Calculated properties

compound & space group & system & theory & remark & result & experiment \\
\hline
Mn₂Cm₂O₇ & Fd3̄m, cubic & - & r2SCAN+U & - & color coordinate L* 55; color coordinate a* 2; b* value 0.00; chroma (C*_ab) 2 & - \\
Sc₂Cr₂O₇ & C2/m, monoclinic & - & HSE06 hybrid DFT & - & maximum absolute site-projected moment within Cr spheres 1.52 Bohr magnetons & - \\
ordered K₀.₅Na₁.₅SeO₃ & P3̄, trigonal & - & r2SCAN shifted to the HSE06 gap & - & long-wavelength refractive index 1.66; clamped-ion dielectric permittivity ε(∞) 2.74; index of refraction at 589 nm 1.68; optical birefringence (λ → ∞) 0.117; birefringence at 589 nm 0.126; Abbe number (ν_d) 39 & - \\
211 MAX phase Ta₂AlC & - & (101̄0) slab, 13.3 Å film & HSEsol+SOC & - & work function Φ 4.29 eV & - \\
rhombohedral bismuth triiodide & - & La incorporated on the Bi sublattice (La_{Bi}), in equilibrium with the phases into which the crystal would decompose & r2SCAN+rVV10 with HSE06 band edges & further charges may be stable & defect formation energy at mid-gap 0.35 eV & - \\
Fr2KH3 & Immm & - & r2SCAN+rVV10 & - & m_h* along c 0.63 mₑ; hole effective mass along b 0.86 mₑ; effective mass of holes in the a direction 1.4 mₑ & - \\
Y3RhPt2Sn3 & P-62m & - & r2SCAN meta-GGA & - & unscreened intraband plasma energy 3.65 eV; minimum unscreened ħω_p over polarizations 2.70 eV; lowest plasmon energy 14.75 eV; α_s (opaque sample) 51 %; T_vis of a 10 nm film 24 %; hyperbolic window width 0.02 eV & - \\
Ag₂PbNiCl₈ & P2/m, monoclinic & - & r2SCAN+U+rVV10 & - & magnetic moment 0.00 μB/atom & - \\
MgSc₃Pt₂ & Pmc2₁, orthorhombic & neutral antisite Pt on the Mg sublattice (Pt_{Mg}), 24-atom cell, from the pure elements & PET-OMAD-S (machine-learned potential) & - & formation energy E_f -0.55 eV & - \\
Ni₃InSn₂ & P6/mmm, hexagonal & - & r2SCAN meta-GGA & - & cell volume per atom 17.0 Å3/atom & - \\
Mo4MnSiB2 & I4/mcm & - & r2SCAN meta-GGA & - & ρλ product along the least favorable axis 20.0 ×10⁻¹⁶ Ω m² & - \\
ordered MoS₁.₂Se₀.₈ & Cm, monoclinic & - & rVV10 & - & E_f -0.82 eV atom⁻¹ & - \\
Rb₃Y₂PuO₆ & C2/m, monoclinic & - & r2SCAN+U & - & energy above hull (E_hull) 0.0 meV/atom; theoretical density 6.09 g/cm³ & - \\
Y5Mo2C7 & Cmmm & - & r2SCAN meta-GGA & - & absorption cross section per particle volume (C_abs/V) for a small sphere immersed in water, 400 to 700 nm 13 μm²/μm³; absorption cross section per particle volume (C_abs/V) for a small sphere immersed in water, 700 to 1350 nm 6.2 μm²/μm³ & - \\
Ag2CdSnS4 & I-42m & V on Sn's site & DD-RSH-CAM & - & charge-state transition level (0/-1) under the CBM 1.06 eV & - \\
MgGa6Al3 & P21/m & - & r2SCAN meta-GGA & - & cell volume per atom 17.2 Å3/atom & - \\
elpasolite Rb₂KHoF₆ & Fm3̄m, cubic & holes & r2SCAN + spin-orbit coupling & The holes are so heavy that they may hop rather than move in bands, which the calculation assumes & Seebeck coefficient at 600 K and a carrier concentration of 1e+18 cm⁻³ 897 μV K⁻¹; Seebeck coefficient at 600 K and a carrier concentration of 1e+19 cm⁻³ 699 μV K⁻¹; Seebeck coefficient at 600 K and a carrier concentration of 1e+20 cm⁻³ 501 μV K⁻¹; Seebeck coefficient at 600 K and a carrier concentration of 1e+21 cm⁻³ 302 μV K⁻¹ & - \\
HgP₂ & Pna2₁, orthorhombic & holes & r2SCAN + spin-orbit coupling & - & maximum PF/τ at 300 K 17 ×10¹⁰ W/(m K² s); maximum PF/τ at 600 K 50 ×10¹⁰ W/(m K² s); maximum PF/τ at 900 K 76 ×10¹⁰ W/(m K² s) & - \\
ZnIn2S4 & P63mc & - & r2SCAN+rVV10 shifted to the HSE06 gap & - & real part of the refractive index at 589 nm with the electric field perpendicular to c 2.66; refractive index n in the crystallographic c direction at λ = 589 nm 3.03 & ZnIn2S4 (R3m): refractive index 2.5 (single crystal, at 480 nm, interference fringes at 10 micrometre wavelength) \\
Y₄TiO₄Se₄ & C2/m, monoclinic & holes & HSE06 + spin-orbit coupling & - & Seebeck coefficient at 900 K and a carrier concentration of 1e+18 cm⁻³ 649 μV K⁻¹; Seebeck coefficient at 900 K and a carrier concentration of 1e+19 cm⁻³ 530 μV K⁻¹; Seebeck coefficient at 900 K and a carrier concentration of 1e+20 cm⁻³ 336 μV K⁻¹; Seebeck coefficient at 900 K and a carrier concentration of 1e+21 cm⁻³ 160 μV K⁻¹ & - \\
ZrSnS₄ & C2/c, monoclinic & sheet, 2 layers & r2SCAN+D3(BJ) & - & energy of cleavage 0.31 J/m² & - \\
CaAgGaF₆ & P3̄1c, trigonal & electrons & r2SCAN + spin-orbit coupling & - & maximum PF/τ at 300 K 3.0 ×10¹⁰ W/(m K² s); maximum PF/τ at 600 K 8.8 ×10¹⁰ W/(m K² s) & - \\
Lu₂CBr₂ & P3̄m1, trigonal & - & r2SCAN+rVV10 & - & shortest Lu–C distance 2.46 Å; shortest Lu–Br distance 2.83 Å & - \\
Pb₄TiSn₂TeO₁₃ & P2₁, monoclinic & temperature: 300 & Boltzmann equation in PET-MAD, on a structure that the potential relaxed and DFT didn't & - & relative weight of the Wigner coherence term in κ_lat at 300 K (BTE with an ML interatomic potential) 67.00 %; fractional four-phonon scattering rate Γ_4/Γ_tot of heat-carrying phonons at 300 K from the Boltzmann transport equation (BTE) using an ML interatomic potential 12.0 %; phonon mean free path at which the normalized cumulative κ_L reaches 0.5 (BTE with an MLFF, T = 300 K) 1.0 nm; lattice thermal conductivity κ_a at 300 K (Boltzmann transport, ML potential) 0.86 W m-1 K-1; lattice thermal conductivity along the b axis at 300 K from the Boltzmann transport equation with a machine-learning potential 0.89 W m-1 K-1; c-axis lattice thermal conductivity at 300 K from the Boltzmann transport equation with a machine-learned potential 0.99 W m-1 K-1 & - \\
Ca₂ScIn₃ & Cmmm, orthorhombic & - & r2SCAN meta-GGA & - & color coordinate L* 82; color coordinate a* -2; b* value 1; chroma (C*_ab) 2 & - \\
Ga4AlAs2Sb3 & Imm2 & +2% biaxial strain in the (100) plane, other dimensions held & r2SCAN meta-GGA & - & theoretical band gap 0.16 eV & - \\
C6H12Cl2GeSe2 & Cmc21 & - & r2SCAN+rVV10 and r2SCAN & - & conduction-band Fröhlich electron–phonon coupling constant 3.43; electron polaron binding energy 76 meV; mean longitudinal optical phonon energy 21 meV & - \\
Li₃In₃CrCl₈ & C2/m, monoclinic & - & r2SCAN+U & - & magnetic moment 0.27 μB/atom & - \\
CsFePO₄·6H₂O & P1, triclinic & - & r2SCAN+U & - & spin splitting between the valence band edges 1.46 eV; absolute difference between majority- and minority-spin CBM energies 0.08 eV & - \\
cubic potassium tantalate & - & - & r2SCAN meta-GGA & - & E_f -2.94 eV atom⁻¹ & formation enthalpy -1408 kJ/mol (perovskite, powder, calorimetry) \\
interface of InAs with AlSb, (001) orientation, at the in-plane lattice constant of AlSb & - & - & HSE06 + spin-orbit coupling & - & conduction band offset E_c(AlSb) − E_c(InAs) 1.47 eV; valence band offset E_v(InAs) − E_v(AlSb) -0.105 eV; theoretical energy gap of InAs 0.175 eV; theoretical energy gap of AlSb 1.54 eV & the interface of AlSb with InAs: conduction band offset 1.35 eV (AlSb's edge is the higher, 300 K), valence band offset 0.18 eV (in size, film, strained InAs grown on AlSb, X-ray photoemission spectroscopy) \\
CaGe₄O₉ & C2, monoclinic & O vacancy (V_{O}), site 4c at 0.22 0.67 0.4 & DD-RSH-CAM & further charges may be stable & charge-state transition level (+2/0) referenced to the VBM 4.68 eV; charge-state transition level (+2/0) under the CBM 2.46 eV & - \\